DFT-r2SCAN run on orthorhombic Ir6RhTi5 (Immm, No. 71) finished: electric field gradient V_zz at Rh = -2.88 ×10²¹ V/m²
DFT-r2SCAN run on monoclinic Co4Y5 (C2/m, No. 12) finished: average Bader volume per Y atom = 18.4 Å3, average Bader volume per Co atom = 26.3 Å3
r2SCAN+rVV10 shifted to the HSE06 gap run on orthorhombic Pb2RaS3 (Immm, No. 71) finished: refractive index for 589 nm light polarised parallel to the a-axis = 3.28, real part of the refractive index for E ∥ b at 589 nm = 3.73, n_c(589 nm) = 3.23
r2SCAN+rVV10 run on amorphous TiTaBaOx (Ti:Ta:Ba = 74:19:7) (remark: a learned potential made the glass; this method failed its lab check; its conductivities tend to be low) finished: Allen-Feldman thermal conductivity at 300 K = 0.948 W/(m K), coefficient of thermal diffusivity at 300 K = 0.379 mm²/s
r2SCAN+rVV10 shifted to the HSE06 gap run on cubic UFrSe3 (Pm-3m, No. 221) finished: long-wavelength refractive index = 3.17, ion-clamped dielectric constant = 10.1, index of refraction at 589 nm = 2.40, photon energy hν at the 1 per micron onset of direct absorption = 1.09 eV, theoretical absorption onset relative to the band gap = 0.08 eV, photon energy hν at the 10 per micron onset of direct absorption = 1.20 eV
r2SCAN+rVV10 run on Ag7TlSe (P4/nmm) finished: ρ = 9.84 g/cm^3, formation energy with respect to competing phases = 16 meV/atom, E_coh = 3.11 eV/atom, density of states at the Fermi energy = 0.26 per eV per atom
DFT-r2SCAN run on monoclinic CuLaTeS (011) (P2_1/c, No. 14), top layer Cu, then Te finished: tensile surface stress τ averaged over in-plane directions = 0.7 N/m
r2SCAN+rVV10 run on CaBi2Se4 (R-3m) finished: theoretical E_gap = 1.07 eV
DFT-r2SCAN run on Fe14Ru4IrGa4Te4 (P4/mmm) finished: modulus of rigidity = 47 GPa, E = 122 GPa
derived from diffusion Monte Carlo on cohesion (with LDA's fixed nodes) and from the RPA on formation and cohesion (on r2SCAN's orbitals) run on rhombohedral Al3Si2P3 (R3m, No. 160) finished: cohesive-energy deficit in the random-phase approximation (RPA) = 0.12 eV/atom
DFT-r2SCAN run on orthorhombic NpCaSr2N4 (Fmm2, No. 42) finished: Ca quadrupolar coupling constant C_Q (absolute value) = 10.4 MHz, Ca NQR frequency ν_NQR (highest line) = 2.22 MHz
r2SCAN+rVV10 run on amorphous InMgSnWOx (In:Mg:Sn:W = 37:27:19:17) (remark: a learned potential made the glass) finished: Cahill-Pohl minimum thermal conductivity at 300 K = 0.89 W/(m K), high-temperature amorphous limit of thermal conductivity (Cahill–Pohl) = 0.99 W/(m K), compressional wave velocity = 4.72 km/s, transverse sound velocity = 2.46 km/s
r2SCAN+rVV10 run on orthorhombic MgRb2SiS4 (Fddd, No. 70) finished: ΔE_hull = 58 meV/atom, E_coh = 3.93 eV/atom, ρ = 2.58 g/cm^3
evGW0@r2SCAN run on orpiment (arsenic trisulfide) (P2_1/c, No. 14), -2.4% uniaxial deformation along [001] finished: theoretical minimum direct energy gap = 3.211 eV; vs experiment: unstrained As2S3 (phase not stated): smallest direct gap = 2.8 eV (single crystal, absorption)
HSE06 with spin–orbit coupling run on PbFCl-type CaHCl (P4/nmm), electrons finished: highest power factor normalised by the relaxation time at 600 K with a Seebeck coefficient of magnitude no less than 100 microvolts per K = 9.7 ×10¹⁰ W/(m K² s), highest power factor normalised by the relaxation time at 900 K with a Seebeck coefficient of magnitude no less than 100 microvolts per K = 20 ×10¹⁰ W/(m K² s)
DFT-r2SCAN run on tetragonal Cu4TeSeS2 (I-4, No. 82) finished: visible light transmittance of a 10 nm film = 84 %, width of the hyperbolic frequency range = 0.00 eV, mean imaginary part of the interband dielectric function from 800 to 2500 nm = 20
HSE06+D3 run on orthorhombic europium manganite finished: theoretical E_g^dir = 2.03 eV
r2SCAN+U+rVV10 run on YCoTiI7 (C2) finished: ρ = 4.26 g/cm^3, formation energy with respect to competing phases = 189 meV/atom
DFT-r2SCAN run on trigonal Ca122 (P-3m1, No. 164) (remark: not the ground state) finished: lowest zone-centre optic mode frequency (negative when imaginary) = 97.53 cm^-1
DFT-r2SCAN run on orthorhombic AlGaY4O (Cmcm, No. 63) finished: density of states at the Fermi level = 0.29 per eV per atom
PET-OMAD-S (machine-learned potential) run on orthorhombic PtIr5Sc6 (Cmmm, No. 65), neutral Sc-on-Ir antisite defect (site 3 of 3), supercell size: 36 atoms, reference: pure elements finished: formation energy = 2.09 eV
DFT-r2SCAN run on orthorhombic PdCa5 (Pmma, No. 51) finished: average Bader volume per Ca atom = 26.8 Å3, average Bader volume per Pd atom = 57.9 Å3
DFT-r2SCAN run on La2Y4Ge3O2 (I4/mmm) finished: average Bader volume per La atom = 26.3 Å3, average Bader volume per Y atom = 15.7 Å3, average Bader volume per Ge atom = 37.5 Å3, average Bader volume per O atom = 14.3 Å3
DFT-r2SCAN run on La7Ir5 (C2/m) finished: reflectance at a wavelength of 450 nm = 48 %, reflectance at a wavelength of 550 nm = 50 %, reflectance at a wavelength of 633 nm = 48 %, reflectance at a wavelength of 650 nm = 47 %
DFT-r2SCAN run on monoclinic Sn2NiCa2 (C2/m, No. 12) finished: Ca 3d partial density of states at the Fermi level per eV per Ca atom = 0.31, Ni 3d partial density of states at the Fermi level per eV per Ni atom = 0.62, Sn 5s partial density of states at the Fermi level per eV per Sn atom = 0.024, Sn 5p partial density of states at the Fermi level per eV per Sn atom = 0.46
r2SCAN+SOC run on L12 Pt3Cr (Pm-3m, No. 221), biaxially strained by +1.5% in the (001) plane, cell otherwise fixed finished: density of states within about 0.2 eV of the Fermi energy = 1.260 states/eV per atom, largest local spin magnetic moment μ_spin = 3.287 Bohr magnetons, maximum magnitude of the site-projected orbital moment = 0.155 Bohr magnetons; vs experiment: unstrained Pt3Cr (Pm-3m): ordered moment = 2.88 μB (for Cr, polarized neutron diffraction)
DFT (LDA) run on CS14 (R-3m), at 6 GPa finished: electron effective mass m* = 0.40 m0
mBEEF run on cubic TcCaF6 (Fm-3m, No. 225), neutral Tc vacancy, supercell size: 32 atoms, reference: pure elements (remark: doubtful: it includes the strain energy of another functional's geometry) finished: formation energy = 12.73 eV
DFT-r2SCAN run on tetragonal Hf2Gd2O5S2 (I4/mmm, No. 139), at T = 300 K finished: phononic part of the thermal conductivity = 6.9 W/(m K), isotopically pure lattice thermal conductivity = 7.0 W/(m K), lattice thermal conductivity at a grain size of 100 nm = 4.3 W/(m K), lattice thermal diffusivity = 3.4 mm²/s, volumetric specific heat at constant volume = 2.06 MJ/(m³ K), anharmonic phonon line width in % of frequency (heat-capacity-weighted average) = 2.5
DFT-r2SCAN run on hexagonal AgMgTb (P-62m, No. 189) finished: volume = 23.4 Å³ per atom
r2SCAN+U run on orthorhombic FeMnYO5 (Pbam, No. 55) finished: density-of-states mass of conduction electrons = 4.6 m0, 300 K effective density of conduction-band states N_C = 2.5e+20 cm^-3, energy distance to the next-lowest conduction band with the same spin orientation = 0.00 eV, E_CBM(opposite spin) − E_CBM = 0.54 eV, hole effective mass = 1.3 m0, effective hole mass for density of states calculations = 1.0 m0
PBE0 run on polar orthorhombic hafnium oxide (Pca2_1, No. 29), complex formed by an Al atom occupying a Hf lattice site and a Mg atom occupying a Hf lattice site (remark: the host may rearrange around Al_Hf–Mg_Hf(-1); the host may rearrange around Mg_Hf(0)) finished: pairing energy ((Al_Hf–Mg_Hf)^- from Al_Hf^- + Mg_Hf^0, positive if bound) = 1.24 eV